With r2SCAN shifted to the HSE06 gap, we obtain for orthorhombic Th$_3$WN$_6$ (No. 36) a refractive index at 589 nm (along a) of 2.71, a refractive index at 589 nm (along b) of 2.71 and a refractive index at 589 nm (along c) of 2.76. Calculations on orthorhombic La$_2$AgInS$_5$ (No. 36) with r2SCAN yield a shear modulus of 26.9 GPa, a Young's modulus of 71.1 GPa, a Poisson ratio of 0.32, a density of 5.37 g/cm³, a hydrostatic bulk modulus of 64.6 GPa and a universal anisotropy index of 0.18. Calculations on a (0001) slab of hexagonal HfMn$_6$Sn$_6$ (No. 191) (outermost layer Sn, subsurface 3 Mn) with r2SCAN yield a work function of 4.63 eV. Calculations on Pd2ErSi2 (I4/mmm, tetragonal) with r2SCAN yield a states at the Fermi level per eV per atom of its element (Er 5d) of 0.56, a states at the Fermi level per eV per atom of its element (Pd 4d) of 0.31 and a states at the Fermi level per eV per atom of its element (Si 3p) of 0.32. With r2SCAN+rVV10, we obtain for Pm-3m VTc (100) grown on I4/m Zr$_5$Te$_4$ (110) a work of separation of 2.54 J/m², a shortest distance across of 2.66 Å and a contact potential of 0.405 eV. With r2SCAN, we obtain for In6Zr9N13 (R3m) an energy of formation of -1.32 eV/atom. With HSE06, we obtain for tetragonal Cu$_2$InGaTe$_4$ (No. 82) a computed band gap of 1.22 eV. As measured, Cu2InGaTe4 (alloy, I-42d) has a band gap of 1.27 eV (film, optical absorption). With r2SCAN, we obtain for CaMgNi (P-62m) a nearest neighbours (Mg–Ni) of 2.71 Å and a nearest neighbours (Ca–Ni) of 3.00 Å. Calculations on a-SbTe (atomic ratio Sb:Te = 34:66) with r2SCAN+rVV10 (remark: a learned potential made the glass; this method failed its lab check; its conductivities tend to be low) yield a Allen-Feldman thermal conductivity (600 K) of 0.172 W/(m K). With r2SCAN+rVV10 shifted to the HSE06 gap, we obtain for rhombohedral RbBiTeSe (No. 160) a computed onset above band gap of 0.31 eV, an onset of direct absorption at 10 per μm of 2.26 eV, a direct absorption at 589 nm of 4.4 per μm and an efficiency of an ideal solar cell 0.5 μm thick by direct absorption of 18.5 %. With PET-MAD-S 1.6 (machine-learned potential), we obtain for cubic Rh$_3$Pt (No. 221) an energy relative to the I4/mmm structure of 3.12 meV/atom. With HSE06 with spin–orbit coupling, we obtain for p-type transport in tetragonal zinc thiogallate (No. 111) a highest power factor over relaxation time (with a coefficient of at least 100 microvolt per K, 300 K) of 23 ×10¹⁰ W/(m K² s).